HSE06 gives Y2Fe2CSi2 (C2/m) a calculated bandgap of 0.00 eV. Experimentally, it has a band gap of 0 eV (a metal, no gap).

HSE06 gives CrSnTe4 (Imma) a calculated bandgap of 0.00 eV.

HSE06 predicts that Li2SiAs2 (Ibam) has a calculated bandgap of 0.97 eV.

HSE06 predicts that rhombohedral Br2CTi2 (R-3m) has a calculated bandgap of 0.00 eV.

r²SCAN gives monoclinic O5Ta2 (C2/m) (-2.25% biaxial strain in the (010) plane, other dimensions held) (remark: doubtful: it relaxed to a cell whose proportions differ from the given one's by over 8%) a calculated bandgap of 3.64 eV. Measurements on unstrained O5Ta2 (phase not stated) find a band gap of 4.0 eV.

PBEsol gives tetragonal CoNi2Pd (P4/mmm) (+2% biaxial strain in the (001) plane) a calculated bandgap of 0.00 eV.

r2SCAN+SOC predicts that Y2S (P63mc) has a calculated bandgap of 0.00 eV.

HISS predicts that Ag4Cl3Br (I-42m) (+1.5% uniaxial strain along [001], other dimensions held) has a calculated bandgap of 3.25 eV.

HSE06 gives tetragonal Hf4InRh (P4/mmm) (-2.4% biaxial strain in the (001) plane) a calculated bandgap of 0.00 eV.

HSE06 predicts that trigonal BrMnTh (P-3m1) has a calculated bandgap of 0.28 eV.

r2SCAN+rVV10 gives CaPb2Hf3O9 (Cmmm) (at 1.5 GPa) a calculated bandgap of 3.44 eV.

HSE06 gives a random solid solution of Cr0.062Zr0.938O2 (P21/c) a calculated bandgap of 2.74 eV.